First-principles data

r2SCAN predicts that Y4CuO7 (C2/m) has an elastic constant C11 of 287 GPa, an elastic constant C12 of 167 GPa, an elastic constant C13 of 87.8 GPa, an elastic constant C22 of 283 GPa, an elastic constant C23 of 60.2 GPa and an elastic constant C33 of 182 GPa.
r2SCAN predicts that CdSe (R3m) has a lowest Γ-point phonon frequency excluding acoustic modes (imaginary reported as negative) of 24.44 cm-1.
r2SCAN predicts that Co₂IrNi₈ (C2/m) has a fractional change in magnetic moment per fractional change in volume of 0.67 and a bulk modulus of 229 GPa.
PBEsol predicts that tetragonal PbTiO3 (P4mm) (+1% biaxial strain in the (110) plane) has a lowest Γ-point phonon frequency excluding acoustic modes (imaginary reported as negative) of 90.54 cm-1 and a lattice thermal conductivity perpendicular to the c axis at room temperature of 5.322 W/(m K). As measured, unstrained PbTiO3 (P4mm) has a thermal conductivity of 5.03 W/(m K) (300 K).
r2SCAN predicts that Al₇Co₂Mn₂ (C2/m) has an electric field gradient V_zz at Mn of -2.73 ×10²¹ V/m², a η of the EFG at Mn of 0.05, a magnitude of C_Q(Mn) of 21.8 MHz, a highest pure quadrupole resonance frequency of manganese of 6.53 MHz, an electric field gradient V_zz at Co of -2.81 ×10²¹ V/m² and a η of the EFG at Co of 0.27.
r²SCAN+rVV10 gives Co₂Sb₄Zn₃ (C2/m) (remark: the magnetic order is undecided) a largest atomic magnetic moment of 0.25 μ_B, a net magnetization of 0.00 T, an absolute value of the spin polarization at E_F of 0.00 % and an energy advantage of parallel spin alignment over the best alternative arrangement of -2 meV per magnetic atom.
SCAN gives B₂U (P6/mmm) a V/N of 11 Å³/atom. As measured, B2U (P6/mmm) has a volume of 11.28 Å³/atom (diffraction).
PBEsol predicts that AuBiOTe (Cmme) (at 3 GPa) has a V/N of 20 Å³/atom.